DFT results

CrTiHf$_2$N$_4$ (I-4m2, no. 119); PBEsol+DMFT; largest long-lived d-shell local moment in the paramagnetic state: 2.755 μ_B; largest equal-time local magnetic moment of any d shell: 3.068 μ_B
BiCo$_2$MgO$_6$ (R3, no. 146), at 16 GPa; DFT (r2SCAN); computed VBM–CBM gap: 0.00 eV
W$_{1-x}$Cr$_x$ (x = 0.25) (Im-3m, no. 229), chemically disordered alloy; DFT (r2SCAN); atomic volume: 15.1 Å³ per atom
diindium triselenide (C2/m, no. 12); r2SCAN+rVV10; bulk modulus K: 43 GPa; vs experiment: bulk modulus = 41.7 GPa (beta' (monoclinic, layered), powder, synchrotron XRD in diamond anvil cell)
Sn$_2$O(C$_4$O$_4$)·H$_2$O (C2/m, no. 12); hybrid DFT (HSE06); computed E$_g$ (direct): 3.23 eV; bandgap calculated with spin–orbit coupling (SOC): 3.13 eV; computed SOC-corrected minimum direct gap: 3.23 eV
Y$_7$B (Pmma, no. 51); DFT (r2SCAN) (remark: the magnetic order is undecided); maximum atomic magnetic moment μ$_{max}$: 0.46 μ_B; spontaneous magnetization: 0.22 T; absolute spin polarisation at the Fermi level: 4 %; energy by which FM order is favored over the best competing order: 1 meV per magnetic atom
NbRuRhPd (Pmmm); DFT (r2SCAN); ρλ along the worst axis: 11.0 ×10⁻¹⁶ Ω m²
Ag$_4$ZrSc$_5$ (P4/mmm, no. 123); DFT (PBEsol); atomic volume: 20.0 Å³ per atom
PtSi on ZnTe(001); r2SCAN with HSE06 band edges (remark: this method failed a lab check: a barrier's change between two contacts on one III–V crystal; this method failed a lab check: a barrier's change between two nitrides or other such compounds on Si or Ge); n-type SBH: 0.93 eV; p-type SBH: 1.03 eV
ScAu (Pm-3m); DFT (r2SCAN); mean Sc Bader volume: 11.0 Å3; mean Au Bader volume: 27.8 Å3
Ir$_3$Nb$_2$Ti (Cmmm, no. 65); DFT (r2SCAN); enthalpy of formation: -0.69 eV per atom
Fm-3m SrSe(100) on F-43m InSb(110); r2SCAN+rVV10; ideal work of separation: 0.419 J m-2; minimum interfacial distance: 2.84 Å; interfacial dipole: -1.05 eV
Ca2PbCl6 (P-31m); r2SCAN+rVV10; energy above the hull (EAH): 36 meV atom⁻¹; cohesive energy: 4.04 eV per atom; theoretical density: 3.21 g/cm^3; formation energy with SOC: -2.288 eV per atom
PdRh$_5$ (P4/mmm, no. 123); DFT (r2SCAN); width of the hyperbolic frequency range: 0.00 eV; mean imaginary part of the interband dielectric function from 800 to 2500 nm: 76
Ga$_4$In$_2$Li (Fmmm, no. 69); DFT (r2SCAN); elastic shear modulus: 14 GPa; Young's modulus of elasticity: 38 GPa
IrFeMgO$_6$ (P-31c, no. 163); r2SCAN+U; D(E$_F$) with spin-orbit interaction: 0.35 per eV per atom